With r²SCAN, we obtain for HfTiZnAl (P4mm, No. 99) an energy above hull of 78 meV/atom, a cohesive energy of 4.33 eV/atom, a states at Fermi level of 0.57 per eV per atom, an unenhanced Sommerfeld coefficient of 5.36 mJ/(mol K²), a density of 7.78 g/cm³ and a formation energy with spin-orbit coupling of -0.303 eV/atom.
Calculations on AlN with r²SCAN, harmonic yield a ratio of the lowest phonon gap's upper edge to its lower (1 if there is no gap) by r2SCAN of 1.07, a zero-point energy by r2SCAN of 98.9 meV per atom and a vibrational entropy at 298 K by r2SCAN of 19.8 J/(mol K). When AlN (P63mc) is measured, the standard entropy is 20.2 J/(mol K) (single crystal, 298 K).
Calculations on Ti2MoSi2 (P4/mbm, No. 127) with r²SCAN yield an energy above hull of 0.0 meV/atom, a cohesive energy of 5.62 eV/atom, a states at Fermi level of 0.33 per eV per atom, an unenhanced Sommerfeld coefficient of 3.85 mJ/(mol K²) and a density of 5.58 g/cm³.
Calculations on the (110) face of CaF2-type FeSi2 (3.8-Å-thick slab) with PBEsol+DMFT yield an electronic heat capacity coefficient γ of 3.687 mJ/(mol K²).
Calculations on TaNb14Au (P4/mmm, No. 123) with r²SCAN yield an energy above hull of 0.0 meV/atom, a cohesive energy of 6.40 eV/atom, a states at Fermi level of 0.90 per eV per atom, an unenhanced Sommerfeld coefficient of 34.1 mJ/(mol K²), a density of 9.73 g/cm³ and a formation energy with spin-orbit coupling of -0.065 eV/atom.
With r²SCAN, harmonic, at constant volume, we obtain for CaZr2O2N2 (R-3m) a harmonic heat capacity at 298 K by r2SCAN of 134.4 J/(mol K).
Calculations on YCuGa4 (Cmcm) with r²SCAN yield an energy above hull of 40 meV/atom, a cohesive energy of 3.64 eV/atom, a states at Fermi level of 0.31 per eV per atom, an unenhanced Sommerfeld coefficient of 4.32 mJ/(mol K²) and a density of 6.86 g/cm³.
Calculations on Fe3CoS6 (R-3) with PBEsol+DMFT yield an electronic heat capacity coefficient γ of 55.09 mJ/(mol K²).
With r²SCAN, we obtain for PtGeTe (Pmn21, No. 31) an energy above hull of 45 meV/atom, a cohesive energy of 4.40 eV/atom, a states at Fermi level of 0.11 per eV per atom, an unenhanced Sommerfeld coefficient of 0.81 mJ/(mol K²), a density of 10.12 g/cm³ and a formation energy with spin-orbit coupling of -0.443 eV/atom.
With r²SCAN, we obtain for LaY3 (P63/mmc, No. 194) an energy above hull of 26 meV/atom, a cohesive energy of 4.05 eV/atom, a states at Fermi level of 0.92 per eV per atom, an unenhanced Sommerfeld coefficient of 8.64 mJ/(mol K²) and a density of 4.77 g/cm³.
Calculations on Ti4C2SnPb (P2/m) with PBEsol+DMFT yield an electronic heat capacity coefficient γ of 14.280 mJ/(mol K²).
Calculations on Sr3Pt2Sn7 (Cmmm, No. 65) with r²SCAN yield an energy above hull of 43 meV/atom, a cohesive energy of 3.94 eV/atom, a states at Fermi level of 0.48 per eV per atom, an unenhanced Sommerfeld coefficient of 13.4 mJ/(mol K²), a density of 7.61 g/cm³ and a formation energy with spin-orbit coupling of -0.638 eV/atom.
Calculations on ScTi4Zn5 (P4/mmm, No. 123) with r²SCAN yield an energy above hull of 34 meV/atom, a cohesive energy of 3.27 eV/atom, a states at Fermi level of 0.36 per eV per atom, an unenhanced Sommerfeld coefficient of 8.6 mJ/(mol K²) and a density of 5.86 g/cm³.
Calculations on YMgCo4 (F-43m, No. 216) with r²SCAN yield an energy above hull of 24 meV/atom, a cohesive energy of 4.19 eV/atom, a states at Fermi level of 1.08 per eV per atom, an unenhanced Sommerfeld coefficient of 15.18 mJ/(mol K²) and a density of 6.70 g/cm³.
With r²SCAN, we obtain for AlF3 (Cmcm, No. 63) a volume at 300 K of 12.43 Å³/atom, a density at 300 K of 2.81 g/cm³, a static bulk modulus of 49 GPa, a heat capacity at constant pressure at 300 K of 74.8 J/(mol K) and a specific heat at 300 K of 0.889 J/(g K). Experiment gives it a volume of 12.36 Å³/atom (diffraction). Experiment gives AlF3 (R-3c) a density of 3.07 g/cm³ (288 to 298 K), a bulk modulus of 53.06 GPa (powder, 295 K, diamond-anvil X-ray diffraction) and a heat capacity of 75.08 J/(mol K) (298.15 K, evaluated compilation).
Calculations on Pt2TiIn (Pmmn, No. 59) with r²SCAN yield an energy above hull of 70 meV/atom, a cohesive energy of 5.41 eV/atom, a states at Fermi level of 0.66 per eV per atom, an unenhanced Sommerfeld coefficient of 6.24 mJ/(mol K²), a density of 13.98 g/cm³ and a formation energy with spin-orbit coupling of -0.772 eV/atom.
With r²SCAN, we obtain for Fe6Ni5Ga (Immm, No. 71) an energy above hull of 26 meV/atom, a cohesive energy of 4.63 eV/atom, a states at Fermi level of 0.56 per eV per atom, an unenhanced Sommerfeld coefficient of 15.7 mJ/(mol K²) and a density of 8.45 g/cm³.
With PBEsol+DMFT, we obtain for BaIrNiAs2 (I-4m2, No. 119) an electronic heat capacity coefficient γ of 9.700 mJ/(mol K²).
Calculations on Ba2GaSb2 (Ibam, No. 72) with r²SCAN+rVV10 yield an energy above hull of 63 meV/atom, a cohesive energy of 3.61 eV/atom, a states at Fermi level of 0.38 per eV per atom, an unenhanced Sommerfeld coefficient of 4.50 mJ/(mol K²), a density of 5.39 g/cm³ and a formation energy with spin-orbit coupling of -0.995 eV/atom.
Calculations on MgNiSn3 (C2/m) with r²SCAN yield an energy above hull of 144 meV/atom, a cohesive energy of 3.25 eV/atom, a states at Fermi level of 0.37 per eV per atom, an unenhanced Sommerfeld coefficient of 4.40 mJ/(mol K²), a density of 6.56 g/cm³ and a formation energy with spin-orbit coupling of -0.018 eV/atom.
Calculations on ordered ZrSe0.5S1.5 (C2/m, No. 12) with r²SCAN+rVV10 yield an isochoric heat capacity (50 K) of 17.1 J/(mol K), an isochoric heat capacity (100 K) of 40.2 J/(mol K), an isochoric heat capacity (200 K) of 61.8 J/(mol K), an isochoric heat capacity (298 K) of 68.4 J/(mol K), an isochoric heat capacity (600 K) of 73.2 J/(mol K) and an isochoric heat capacity (1000 K) of 74.1 J/(mol K).
With r²SCAN, we obtain for ZrRuAl5 (P4/mmm) an energy above hull of 41 meV/atom, a cohesive energy of 4.87 eV/atom, a states at Fermi level of 0.33 per eV per atom, an unenhanced Sommerfeld coefficient of 5.53 mJ/(mol K²) and a density of 4.59 g/cm³.
Calculations on ScCu2P2 (P-3m1) with r²SCAN yield an energy above hull of 0.0 meV/atom, a cohesive energy of 4.49 eV/atom, a states at Fermi level of 0.40 per eV per atom, an unenhanced Sommerfeld coefficient of 4.75 mJ/(mol K²) and a density of 5.05 g/cm³.
With PBEsol+DMFT, we obtain for VGeSb (P4/nmm) an electronic heat capacity coefficient γ of 3.423 mJ/(mol K²).
Calculations on CaLaRhGe2 (C2/m, No. 12) with r²SCAN yield an energy above hull of 103 meV/atom, a cohesive energy of 4.66 eV/atom, a states at Fermi level of 0.34 per eV per atom, an unenhanced Sommerfeld coefficient of 4.00 mJ/(mol K²) and a density of 6.08 g/cm³.
Calculations on CsCe2Se6 (Immm, No. 71) with r²SCAN+rVV10 yield an energy above hull of 0.0 meV/atom, a cohesive energy of 4.45 eV/atom, a states at Fermi level of 0.57 per eV per atom, an unenhanced Sommerfeld coefficient of 12.15 mJ/(mol K²) and a density of 5.33 g/cm³.
Calculations on NaPdTl2F6 (I4/mmm, No. 139) with PBEsol+DMFT yield an electronic heat capacity coefficient γ of 8.09 mJ/(mol K²).
Calculations on TaFeRu2 (Fm-3m) with r²SCAN yield an energy above hull of 0.0 meV/atom, a cohesive energy of 6.62 eV/atom, a states at Fermi level of 0.24 per eV per atom, an unenhanced Sommerfeld coefficient of 2.28 mJ/(mol K²), a density of 12.54 g/cm³ and a formation energy with spin-orbit coupling of -0.316 eV/atom.
Calculations on RhCoP (F-43m, No. 216) with PBEsol+DMFT yield an electronic heat capacity coefficient γ of 3.765 mJ/(mol K²).
Calculations on In4GeS4 (Pa-3) with r²SCAN yield an isochoric heat capacity (50 K) of 72.0 J/(mol K), an isochoric heat capacity (100 K) of 134.1 J/(mol K), an isochoric heat capacity (200 K) of 190.8 J/(mol K), an isochoric heat capacity (298 K) of 207.9 J/(mol K), an isochoric heat capacity (600 K) of 220.5 J/(mol K) and an isochoric heat capacity (1000 K) of 223.2 J/(mol K).
With PET-MAD, harmonic, at constant volume, on a structure that the potential relaxed and DFT didn't, we obtain for Sr2ZnSiS5 (Pbca, No. 61) a harmonic heat capacity at 298 K by a learned potential of 200.7 J/(mol K).
Calculations on α-Sr2Cu(BO3)2 with r²SCAN yield a vibrational entropy (50 K) of 15 J/(mol K), a vibrational entropy (100 K) of 56 J/(mol K), a vibrational entropy (200 K) of 140 J/(mol K), a vibrational entropy (298 K) of 208 J/(mol K), a vibrational entropy (600 K) of 358 J/(mol K) and a vibrational entropy (1000 K) of 485 J/(mol K).